DFT results

r2SCAN predicts that Mn3NiP4 (Pm, no. 6) has a fractional change in magnetic moment per fractional change in volume of 2.95 and a K of 113 GPa.
In experiments on BaCu2GeS4 (P31), the volume is 21.65 Å³/atom (diffraction). HSE06 predicts that BaCu2GeS4 (I222) has a volume per atom of 23.1 Å³/atom.
r2SCAN+rVV10 predicts that C4H8N4 (P21/c) has an E_hull of 200 meV/atom, a cohesive energy (E_coh) of 4.35 eV per atom and a theoretical density of 1.40 g/cc.
r2SCAN+rVV10 gives P63/mmc InSe(0001) on Cmcm AgCuS(100) a work of separation W_sep of 0.266 J/m², a closest atomic contact across the interface of 3.25 angstrom and a dipole-induced potential shift at the interface of -0.181 eV.
r2SCAN+rVV10 predicts that RaGdAgS3 (C2/m, no. 12) has a formation enthalpy of -1.83 eV per atom.
Experimentally, unstrained ZrMo2O8 (C2/c) has a volume of 13.00 Å³/atom (diffraction). PBEsol predicts that monoclinic zirconium(IV) molybdate (C2/c, no. 15) (uniaxial [001] strain of -2.25%) has a volume per atom of 12.8 Å³/atom.
r2SCAN + spin-orbit coupling predicts that electrons in Ba(BF4)2 (C2/m) has a (S²σ/τ)_max at T = 300 K of 4.4 ×10¹⁰ W/(m K² s), a (S²σ/τ)_max at T = 600 K of 13 ×10¹⁰ W/(m K² s) and a (S²σ/τ)_max at T = 900 K of 23 ×10¹⁰ W/(m K² s).
r2SCAN predicts that NiRhIrPd (P4mm, no. 99) has a largest on-site spin moment (sphere-integrated) of 0.70 μ_B.
r2SCAN gives Sc2RuIn (P4/mmm, no. 123) an energy of the highest-frequency phonon mode of 38 meV.
HSE06 gives Cl on O's site in amorphous TiO2 (mean over sites) (remark: this method failed its lab check; a learned potential made the glass; the carrier often lies away from the defect) a (-/+) transition level above the valence band of 3.60 eV and a (-/+) transition level below the conduction band of 0.64 eV.
r2SCAN predicts that BaCa3Si10O6N12 (P1) has an electron Fröhlich coupling constant of 2.95, an Eb (electron polaron) of 184 meV, a dimensionless Fröhlich hole–phonon coupling constant of 5.32, an Eb (hole polaron) of 343 meV and an average energy of the polar longitudinal-optic modes of 59 meV.
mBEEF gives Li2CaGeSe4 (I-42m, no. 121) (remark: doubtful: it relaxed to a cell whose proportions differ from the given one's by over 8%) a harmonic mean of the directional hole effective masses of 0.719 m₀.
r2SCAN + spin-orbit coupling gives p-type transport in Ca3AsP (P2_1/c, no. 14) (remark: The undoped crystal's own electrons and holes change the coefficient by 10 μV/K or more up to 10¹⁸ per cm³ at 900 K, and the second set's often at heavier doping and lower temperature too. Those values hang on the gap, and on giving electrons and holes the same relaxation time. r2SCAN usually makes a gap too narrow. HSE06 gives these bands a gap of 1.48 eV) a (S²σ/τ)_max at T = 300 K of 8.4 ×10¹⁰ W/(m K² s), a (S²σ/τ)_max at T = 600 K of 24 ×10¹⁰ W/(m K² s) and a (S²σ/τ)_max at T = 900 K of 34 ×10¹⁰ W/(m K² s).
r2SCAN predicts that Sr2Ga3Sn (Fmmm) has an interband ε2 at 3 eV of 15 and an interband ε2 at 5 eV of 5.9.
r2SCAN+rVV10 predicts that In4SnBi4 (I4/m, no. 87) has a closest In–Bi contact distance of 3.17 angstrom and a closest In–Sn contact distance of 3.29 angstrom.
r2SCAN gives Ni3VSe3S (R3m, no. 160) an average Bader volume per Ni atom of 13.6 Å^3, an average Bader volume per V atom of 9.7 Å^3, an average Bader volume per Se atom of 27.2 Å^3 and an average Bader volume per S atom of 24.0 Å^3.
r2SCAN with HSE06's shift predicts that (ZrO2)0.695(TiO2)0.235(Ta2O5)0.07 glass (remark: a learned potential made the glass) has a computed Tauc optical gap of 4.46 eV and a n (λ = 633 nm) of 2.240.
r2SCAN predicts that KGa(CO3)2 (R-3) has an average Bader volume per K atom of 19.4 Å^3, an average Bader volume per Ga atom of 6.8 Å^3, an average Bader volume per C atom of 3.2 Å^3 and an average Bader volume per O atom of 14.2 Å^3.
HSE06 + spin-orbit coupling predicts that AgCuS (Cmcm) has an intrinsic Seebeck coefficient along the a axis at 600 K of 378 μV/K, an intrinsic Seebeck coefficient along the a axis at 900 K of 94 μV/K, an intrinsic Seebeck coefficient along the c axis at 600 K of -776 μV/K and an intrinsic Seebeck coefficient along the c axis at 900 K of -614 μV/K.
r2SCAN gives the (100) Ba2SrBN3 surface (P4/mmm, no. 123) (a half layer of Ba2N termination above SrBN2, from the bulk band edges) (remark: The ionisation energy lies outside the usual range, so it may be wrong) a surface ionization potential (IP) of 1.37 eV.
MACE-MPA-0 (machine-learned potential) gives ReIr3 (P6_3/mmc, no. 194) a formation enthalpy of -0.16 eV per atom.
r2SCAN gives Cs2LiFeH6 (P-3m1) a H NQCC (absolute value) of 0.058 MHz and a highest ν_NQR(H) of 0.047 MHz.
r2SCAN predicts that NdPS (Pnma, no. 62) (T = 300 K) has a lattice thermal conductivity along the a axis within a single 100 nm grain of 4.1 W m⁻¹ K⁻¹, a b-axis κph within one 100 nm crystallite of 5.7 W m⁻¹ K⁻¹ and a lattice contribution to the thermal conductivity along c within one grain of size 100 nm of 1.9 W m⁻¹ K⁻¹.
r2SCAN+U predicts that MgV5O12 (P1, no. 1) has a VB effective density of states at 300 K of 3.8e+20 cm⁻³, an energy separation to the next valence band of the same spin of 0.06 eV and an energy distance to the opposite-spin VBM of 1.69 eV.